First-principles data

r2SCAN+rVV10 predicts that Sr₃Au (space group Cmcm, #63) has a V/N of 40.5 A^3/atom.
BEEF-vdW gives LuWO₄ (space group P2/c, #13) (P = 20 GPa) a V/N of 11.0 A^3/atom.
DFT-PBEsol gives WCo₄ (space group I4/m, #87) a V/N of 11.1 A^3/atom.
DFT-HSE06 gives Sc₃Si₂ (space group P4/mbm, #127) a V/N of 19.3 A^3/atom.
DFT (LDA) gives alpha-O (space group C2/m) a V/N of 15.1 A^3/atom.
r2SCAN+rVV10 gives Ba₂CuP₂ (space group C2/m, #12) a V/N of 25.6 A^3/atom.
DFT-r2SCAN predicts that La₂Ti₂O₅Se₂ (space group C2/m, #12) has a V/N of 17.2 A^3/atom.
r2SCAN+rVV10 gives Gd2AsI2 (space group P-3m1) a V/N of 32.3 A^3/atom.
DFT-PBEsol gives Co₃Pt₅ (space group P4/mmm, #123) a V/N of 13.5 A^3/atom.
r2SCAN+rVV10 predicts that Y₃Ge₄SiBr (space group Pmmn, #59) has a V/N of 21.7 A^3/atom.
PBEsol+D3(BJ) predicts that AlSiCN (space group P3m1, #156) (-1.5% equibiaxial strain in (112̄0)) has a V/N of 10.1 A^3/atom.
r2SCAN+rVV10 gives C6H20Cl2N4O4S (space group C2/c) a V/N of 8.9 A^3/atom. Experiment gives C6H20Cl2N4O4S (C2/c) a volume of 9.13 Å³/atom (110 K, diffraction).
DFT-r2SCAN gives Zr₈C₇ (space group Fm3̄m, #225) a V/N of 13.9 A^3/atom.
DFT-r2SCAN gives BaCa2 (space group Fd-3m) a V/N of 53.4 A^3/atom.
DFT-r2SCAN predicts that Li₄SnSb₂ (space group R3̄m, #166) has a V/N of 22.1 A^3/atom.
r2SCAN+rVV10 predicts that K₃LaSm₂S₆ (space group C2/m, #12) has a V/N of 27.3 A^3/atom.